Calculated properties

## La3CoGa3Si2 in P-62m, #189
r²SCAN results
quadrupole coupling size (Co): 64.2 MHz
highest NQR line (Co): 13.8 MHz
field gradient Vzz (Ga): -7.62 ×10²¹ V/m²
field gradient's asymmetry (Ga): 0.08
quadrupole coupling size (Ga): 31.5 MHz
highest NQR line (Ga): 15.8 MHz

## RbBeH3 in P21/c
r²SCAN results
field gradient Vzz (Rb): -2.52 ×10²¹ V/m²
field gradient's asymmetry (Rb): 0.08
quadrupole coupling size (Rb): 8.13 MHz
highest NQR line (Rb): 4.07 MHz
field gradient Vzz (Be): 0.67 ×10²¹ V/m²
field gradient's asymmetry (Be): 0.50

## BiInGa2S6 in C2/c, #15, at 300 K
r²SCAN results
lattice thermal conductivity (a): 1.0 W/(m K)
lattice thermal conductivity (b): 1.1 W/(m K)
lattice thermal conductivity (c): 1.4 W/(m K)

## C4H7I2NS2 in Cc, #9, at 10 GPa
r2SCAN+D3(BJ) results
volume: 10.8 Å³/atom
lab value: C4H7I2NS2 (Cc) at ambient pressure: volume 15.58 Å³/atom (293 K, diffraction)

## Rb2CeSc2S6 in C2/m, #12
HSE results
theoretical band gap: 2.44 eV

## Sb2Se2S in R-3m
r2SCAN + spin-orbit coupling results
remark: The undoped crystal's own electrons and holes change the coefficient by 10 μV/K or more up to 10¹⁸ per cm³ at 300 K, up to 10¹⁹ at 600 K and up to 10²⁰ at 900 K, and the second set's often at heavier doping and lower temperature too. Those values hang on the gap, and on giving electrons and holes the same relaxation time. r2SCAN usually makes a gap too narrow. HSE06 gives these bands a gap of 0.18 eV
undoped Seebeck coefficient (a, 300 K): -55 μV/K
undoped Seebeck coefficient (c, 600 K): 77 μV/K
undoped Seebeck coefficient (c, 900 K): 145 μV/K

## La2N2S in C2/c, #15
HSE results
lattice thermal conductivity along a at 300 K by the Boltzmann equation in HSE06: 2.54 W/(m K)
lattice thermal conductivity along b at 300 K by the Boltzmann equation in HSE06: 2.75 W/(m K)
lattice thermal conductivity along c at 300 K by the Boltzmann equation in HSE06: 2.84 W/(m K)
free path beyond which half of the heat is carried at 300 K by the Boltzmann equation in HSE06: 20.8 nm
mean lattice thermal conductivity with one isotope of each element at 300 K by the Boltzmann equation in HSE06: 2.76 W/(m K)
share of the heat-carrying phonons' scattering that is by four-phonon collisions at 300 K by the Boltzmann equation in HSE06: 8.6 %

## beryllium sulfide in P4_2/mnm, #136
PET-OMAD-S (machine-learned potential) results
bulk modulus: 84 GPa
lab value: BeS (F-43m): bulk modulus 105 GPa

## V6WMn2 in C2/m, #12
r²SCAN results
field gradient Vzz (W): -3.77 ×10²¹ V/m²
field gradient's asymmetry (W): 0.68
field gradient Vzz (Mn): 1.33 ×10²¹ V/m²
field gradient's asymmetry (Mn): 0.76
quadrupole coupling size (Mn): 10.6 MHz
highest NQR line (Mn): 2.93 MHz

## ScMg2SnC in P4/mmm
r²SCAN results
states at the Fermi level: 0.46 per eV per atom

## MgCuInTeS2 in Cm, #8
HSE results
theoretical band gap: 0.75 eV

## BeAs2 in C2/c, #15, at 4 GPa
revPBE0 results
theoretical smallest direct gap: 1.792 eV

## SrCu2Zn5 in Immm, #71
r²SCAN results
elastic constant (C11): 86.4 GPa
elastic constant (C12): 51.7 GPa
elastic constant (C13): 49.4 GPa
elastic constant (C22): 120 GPa
elastic constant (C23): 45.6 GPa
elastic constant (C33): 87.8 GPa

## KNaPb2F6 in P2_1/c, #14
HSE results
theoretical least direct gap: 4.95 eV
theoretical band gap with spin-orbit coupling: 4.68 eV
theoretical least direct gap with spin-orbit coupling: 4.68 eV

## CaSnV2O8 in C2/m, #12
r²SCAN results
electron Frohlich coupling: 4.36
electron polaron binding: 298 meV
hole Frohlich coupling: 3.77
hole polaron binding: 256 meV
hole polaron mass: 6.2 m_e
mean longitudinal polar phonon: 65 meV

## ScAgP2Se6 in P-31c, #163, atomically thin sheet, 4 layers
MACE-MPA-0+D3(BJ) (machine-learned potential) results
cleavage energy: 0.40 J/m2

## SrMg2MoN4 in Pmn21, at 300 K
r²SCAN results
frequency below which heat is carried in 100 nm grains (50%): 76 cm-1
frequency below which heat is carried in 100 nm grains (90%): 249 cm-1

## Li2ScBr5 in Cm, #8
r2SCAN+rVV10 results
distance to the next valence band: 0.25 eV

## Rb2LiCoH6 in P-3m1, #164
r²SCAN results
field gradient Vzz (H): 0.95 ×10²¹ V/m²
field gradient's asymmetry (H): 0.19
quadrupole coupling size (H): 0.066 MHz
highest NQR line (H): 0.053 MHz

## Cs2RbHgCl5 in Cmc2_1, #36
r2SCAN+rVV10 results
mean Bader basin volume (Cs): 37.7 Å³
mean Bader basin volume (Rb): 28.9 Å³
mean Bader basin volume (Hg): 22.1 Å³
mean Bader basin volume (Cl): 34.6 Å³

## Pd5Au2Cu in Pbam, #55
WC results
density of states within about 0.4 eV of the Fermi level: 1.128 states/eV per atom

## C8H8Cl2N4Zn in Ccce, #68, holes
r2SCAN + spin-orbit coupling results
Seebeck coefficient at 300 K (doping 1e+18 per cm³): 646 μV/K
Seebeck coefficient at 300 K (doping 1e+19 per cm³): 448 μV/K
Seebeck coefficient at 300 K (doping 1e+20 per cm³): 256 μV/K
Seebeck coefficient at 300 K (doping 1e+21 per cm³): 99 μV/K

## Ca2ZnO3 in C2/m, #12
rigid-ion Morse (force field) results
lowest optical phonon at the zone centre (negative if imaginary): 90.55 cm⁻¹

## Sn4Cd3HgSe8 in R3m, #160
LDA results
hole mass (harmonic mean over directions): 0.546 m_e

## NaCuMgSe2 in P2/c, #13
r²SCAN results
energy above hull: 76 meV/atom
cohesive energy: 3.32 eV/atom
density: 3.79 g/cm³

## TeO2(100)/YN(100) heterojunction
r2SCAN+rVV10 with HSE06 band edges results
valence offset (film less substrate): -1.65 eV
conduction offset (film less substrate): 1.41 eV

## LaMnSbO6 in P312, (0001) surface, ending in half a plane of La over 3 O, from the bulk band edges
HSE results
surface electron affinity: 1.27 eV

## (101)-oriented LiAlGeS4 surface in I-4, #82
r²SCAN results
remark: may be polar
surface energy: 0.66 J/m2

## AgGa0.9In0.1Te2 in I-42d, #122, randomly substituted solid solution
HSE results
theoretical band gap with spin-orbit coupling: 1.03 eV
theoretical gap bowing: 0.11 eV

## RbCuAsCl6 in C2, #5
r2SCAN+rVV10 results
electron mass (at 23° from [101]): 5.9 m_e
electron mass (at 19° from [10−1]): 11 m_e
electron mass (along b): 27 m_e

## Gd2Co17 in R-3m, #166
r²SCAN results
density: 9.11 g/cm³
lab value: density 8.882 g/cm³ (Th2Zn17 type, X-ray density)

## La3Rh9P2 in P-3m1, #164
r²SCAN results
log moment slope with log volume: 4.12
hydrostatic bulk modulus: 161 GPa